Calculated properties

tetragonal ZrH₂ by PET-OMAD-S (machine-learned potential) → wavenumber of the lowest-lying optical phonon at the Brillouin zone centre (negative if imaginary) 1066 cm-1, αV/3 (300 K) 11.28 ×10⁻⁶ K⁻¹, overall Grueneisen parameter (T = 300 K) 2.276, isobaric heat capacity Cp at T = 300 K 30.90 J/(mol K), S(298.15 K) 35.22 J/(mol K) [experiment: linear thermal expansion coefficient 9.3 10⁻⁶/K (polycrystal, 297 to 573 K, X-ray diffraction), heat capacity 31 J/(mol K) (single crystal, 298 K), standard entropy 35.02 J/(mol K) (298 K)]
trigonal ordered Mg₀.₅Cd₀.₅Se (space group #156) by PET-OMAD-S (machine-learned potential) → wavenumber of the lowest-lying optical phonon at the Brillouin zone centre (negative if imaginary) 36.27 cm-1, αV/3 (300 K) 3.292 ×10⁻⁶ K⁻¹, α⊥c(300 K) 5.277 ×10⁻⁶ K⁻¹, αc at 300 K -0.678 ×10⁻⁶ K⁻¹, overall Grueneisen parameter (T = 300 K) 0.326, isobaric heat capacity Cp at T = 300 K 47.24 J/(mol K)
alpha-CuGaO₂, at 20 GPa by PET-OMAD-S (machine-learned potential) → wavenumber of the lowest-lying optical phonon at the Brillouin zone centre (negative if imaginary) 108.0 cm-1, αV/3 (300 K) 3.700 ×10⁻⁶ K⁻¹, α⊥c(300 K) 6.808 ×10⁻⁶ K⁻¹, αc at 300 K -2.515 ×10⁻⁶ K⁻¹, overall Grueneisen parameter (T = 300 K) 0.849, isobaric heat capacity Cp at T = 300 K 73.52 J/(mol K)
cubic ordered Mg₀.₅Cd₀.₅Ag (space group #225) by PBEsol → wavenumber of the lowest-lying optical phonon at the Brillouin zone centre (negative if imaginary) 94.77 cm-1, αV/3 (300 K) 20.82 ×10⁻⁶ K⁻¹, overall Grueneisen parameter (T = 300 K) 2.402, isobaric heat capacity Cp at T = 300 K 50.66 J/(mol K), S(298.15 K) 84.84 J/(mol K)
Heusler LiIrGa₂, at 3 GPa by PBEsol → wavenumber of the lowest-lying optical phonon at the Brillouin zone centre (negative if imaginary) 158.5 cm-1, αV/3 (300 K) 11.28 ×10⁻⁶ K⁻¹, overall Grueneisen parameter (T = 300 K) 1.835, isobaric heat capacity Cp at T = 300 K 93.16 J/(mol K), S(298.15 K) 128.64 J/(mol K)
zircon-type LuPO₄ (space group #141), at 12 GPa by PET-OMAD-S (machine-learned potential) → wavenumber of the lowest-lying optical phonon at the Brillouin zone centre (negative if imaginary) 123.1 cm-1, αV/3 (300 K) 0.039 ×10⁻⁶ K⁻¹, overall Grueneisen parameter (T = 300 K) 0.010, isobaric heat capacity Cp at T = 300 K 100.68 J/(mol K), S(298.15 K) 100.56 J/(mol K) [experiment: LuPO4 (I41/amd) at ambient pressure: heat capacity 99.72 J/(mol K) (298.15 K, fit to adiabatic and drop calorimetry), standard entropy 99.72 J/(mol K) (298.15 K, adiabatic calorimetry); LuPO4 (zircon, I41/amd) at ambient pressure: linear thermal expansion coefficient 6.44 10⁻⁶/K (298 to 1273 K, average over axes, high-temperature XRD)]
scheelite-type HfGeO₄ by PBEsol → wavenumber of the lowest-lying optical phonon at the Brillouin zone centre (negative if imaginary) 142.1 cm-1, αV/3 (300 K) 4.365 ×10⁻⁶ K⁻¹, overall Grueneisen parameter (T = 300 K) 1.043, isobaric heat capacity Cp at T = 300 K 108.72 J/(mol K), S(298.15 K) 101.16 J/(mol K)
half-Heusler TiNiGe (space group F-43m) by PET-OMAD-S (machine-learned potential) → wavenumber of the lowest-lying optical phonon at the Brillouin zone centre (negative if imaginary) 241.3 cm-1, αV/3 (300 K) 8.677 ×10⁻⁶ K⁻¹, overall Grueneisen parameter (T = 300 K) 1.492, isobaric heat capacity Cp at T = 300 K 68.67 J/(mol K), S(298.15 K) 78.54 J/(mol K)